formula & space group & system & method & remark & result & expt. \\
\hline
Mo2NiAl2B2 & Cmmm & - & PBEsol, at 300 K with vibrations & - & volume at 300 K with vibrations by PBEsol 11.40 Å³ per atom & - \\
SnSi$_7$ & P3m1, no. 156 & - & PBEsol & - & density 3.035 g/cm³; mean distance to the nearest neighbour 2.383 Å; lattice constant a 3.914 Å; lattice constant c 13.00 Å; mean distance from the Sn site to its 4 nearest neighbours 2.523 Å & - \\
Al$_5$PAs$_3$Sb & Imm2, no. 44 & (010) surface, 6.1 Å film & MACE-MPA-0 (machine-learned potential) & doubtful: the cell's symmetry or starting geometry may have kept it from a lower structure & surface energy 0.6 J/m2 & - \\
BaNi$_4$O$_8$ & R-3m, no. 166 & - & r2SCAN+U & - & density 4.68 g/cm³; energy above competing phases 41 meV/atom & - \\
C15 LaPt$_2$ & - & - & r2SCAN & - & calculated band gap 0.0 eV & band gap 0 eV (a metal, no gap) \\
CoSn3 & P42/mnm & - & PBE & - & density 7.571 g/cm³; mean distance to the nearest neighbour 2.651 Å; lattice constant a 6.762 Å; lattice constant c 7.963 Å; mean distance from the Sn site to its first shell of neighbours 2.996 Å & - \\
LiMg$_4$Sb$_3$ & R-3m, no. 166 & - & r2SCAN & - & density 3.63 g/cm³; energy above competing phases 50 meV/atom; cohesive energy 2.54 eV/atom & - \\
Ti$_2$TaAl$_5$ & P4/mmm, no. 123 & - & EAM (force field) & - & lowest optical phonon at the zone centre (negative if imaginary) 80.01 cm⁻¹ & - \\
ScAuC & P6$_3$mc, no. 186 & - & PBEsol & - & formation energy 0.1 eV/atom & - \\
Rb$_2$SeCl$_6$ & Fm-3m, no. 225 & - & r2SCAN+rVV10 & - & formation energy -1.4 eV/atom & - \\
HgZnSe$_2$ & P3m1, no. 156 & - & Stillinger-Weber (force field) & - & lowest optical phonon at the zone centre (negative if imaginary) 56.38 cm⁻¹ & - \\
SrBi$_2$O$_6$ & P-31m, no. 162 & - & PBE & - & lowest optical phonon at the zone centre (negative if imaginary) 71.14 cm⁻¹ & - \\
TlGeBrCl$_2$ & Cm, no. 8 & - & r2SCAN+rVV10 & - & density 4.58 g/cm³; energy above competing phases 47 meV/atom; cohesive energy 3.04 eV/atom & - \\
Ba2TiPbO6 & Fm-3m & - & PBEsol & - & mean electronic relative permittivity 6.142 & - \\
UW$_4$C$_4$ & I4/m, no. 87 & - & PBE & - & density 15.37 g/cm³; energy above competing phases 74 meV/atom; cohesive energy 8.06 eV/atom; states at Fermi level 0.84 per eV per atom & - \\
lanthanum yttriate & P3m1, no. 156 & - & optB88-vdW & - & calculated widest gap near the Fermi level 4.051 eV; calculated gap between filled and empty levels 4.051 eV & - \\